First-principles data

MgAl11 (P6/mmm)
functional: r2SCAN meta-GGA
computed band gap: 0.00 eV

BaPdCuAl5 (Imm2)
functional: r2SCAN meta-GGA
unscreened plasma energy of the conduction electrons: 4.95 eV
minimum unscreened plasma energy over polarizations: 4.35 eV
lowest-energy plasmon: 12.70 eV
opaque-surface solar absorptance α_sol: 39 %
T_vis of a 10 nm film: 19 %
hyperbolic bandwidth: 0.00 eV

ScMnxAg1−xGe (x = 0.5) (P-62m), randomly substituted solid solution
functional: r2SCAN meta-GGA
formation energy per atom: -0.63 eV/atom

ordered Hg0.5Cd0.5S (R3m)
functional: HSE06 with spin–orbit coupling
ratio of a-axis electrical conductivity to relaxation time at 600 K without doping: 0.00012 ×10¹⁸ per Ω m s
ratio of a-axis electrical conductivity to relaxation time at 900 K without doping: 0.0079 ×10¹⁸ per Ω m s
intrinsic σ/τ along c at 600 K: 0.00010 ×10¹⁸ per Ω m s
intrinsic σ/τ along c at 900 K: 0.0068 ×10¹⁸ per Ω m s

BaZnO2 (Cmcm), +1% biaxial strain parallel to (010)
functional: r2SCAN meta-GGA
volume per atom: 15.7 Å^3/atom
measured: unstrained BaZnO2 (P3121): volume = 17.00 Å³/atom (diffraction)

Sr2Bi2O2S3 (C2/m), interstitial H, in the growth that favours it most
functional: r2SCAN with HSE06 band edges
formation energy at the VBM for charge state +1: -0.19 eV
formation energy at the VBM for charge state 0: 1.88 eV
formation energy at the VBM for charge state -1: 3.20 eV

MgO (R-3m)
functional: r2SCAN meta-GGA
mean Mg on-site force constant: 189 N/m
mean O on-site force constant: 198 N/m

Ca2WN3 (P-1)
functional: HSE06 hybrid DFT
computed band gap: 1.76 eV

Ge (001) covered by Mo3Ge
functional: r2SCAN meta-GGA
interfacial energy: 1.11 J/m²

Co(H2SeO3)2Cl2·2H2O (P21/c)
functional: r2SCAN+U+rVV10
cobalt electric field gradient (V_zz): -11.3 ×10²¹ V/m²
EFG asymmetry parameter η at the Co site: 0.60
unsigned quadrupole coupling constant (QCC) of Co: 115 MHz
Co NQR frequency ν_NQR (highest line): 23.7 MHz
selenium electric field gradient (V_zz): -35.5 ×10²¹ V/m²
EFG asymmetry parameter η at the Se site: 0.24

Ba5GaRu2O11 (Pnma)
functional: HSE06 hybrid DFT
computed lowest direct bandgap: 1.97 eV

Ca2NpO5 (C2/c)
functional: r2SCAN meta-GGA
magnitude of the Np spin magnetic moment with spin-orbit coupling: 0.90 Bohr magnetons
net spin moment μ_S from a spin-orbit calculation: 0.94 μB per formula unit